Simulation summary

formula & symmetry & system & theory & work function Φ [eV] & expt. \\
\hline
rhombohedral Bi₂SbTe₄(0001) surface & #166 & - & r²SCAN+rVV10 & 4.5 & - \\
TiGe2 & P6222 & (10-10) surface, ending in half a plane of Ge over Ti & r²SCAN & 4.3 & - \\
cubic MgCu₂In(110) surface & #225 & thickness t = 4.4 Å & PBEsol & 4.0 & - \\
tetragonal FeSi₂(100) surface & #123 & - & r²SCAN & 4.5 & FeSi2 (Cmce): work function 4.7 eV (film, ultraviolet photoelectron spectroscopy) \\
trigonal TiNb₂O₆(101̄0) surface & #150 & - & r²SCAN & 4.2 & - \\
SrAs3 & C2/m & (001) surface, ending in Sr over As & r²SCAN+rVV10 & 2.7 & - \\
trigonal Pt₅Al₂O₄(101̄0) surface & #164 & - & r²SCAN & 5.2 & - \\
hexagonal Y₃AgAu₂In₃(101̄0) surface & #189 & terminated by In over Au & r²SCAN & 4.4 & - \\
4H-Ge(0001) surface & - & terminated by Ge over Ge, pattern: 2 of 2 that end so & r²SCAN & 4.8 & Ge (diamond, Fd-3m): work function 5 eV \\
Ti3SnC2 MAX phase & P63/mmc & (10-12) surface & r²SCAN & 3.5 & - \\
rhombohedral VTlF₂(112̄0) surface & #166 & thickness t = 9.8 Å & r²SCAN & 3.0 & - \\
hexagonal Zr₅Ge₃N(0001) surface & #193 & terminated by Zr₃Ge₃ over Zr₂N & r²SCAN & 4.1 & - \\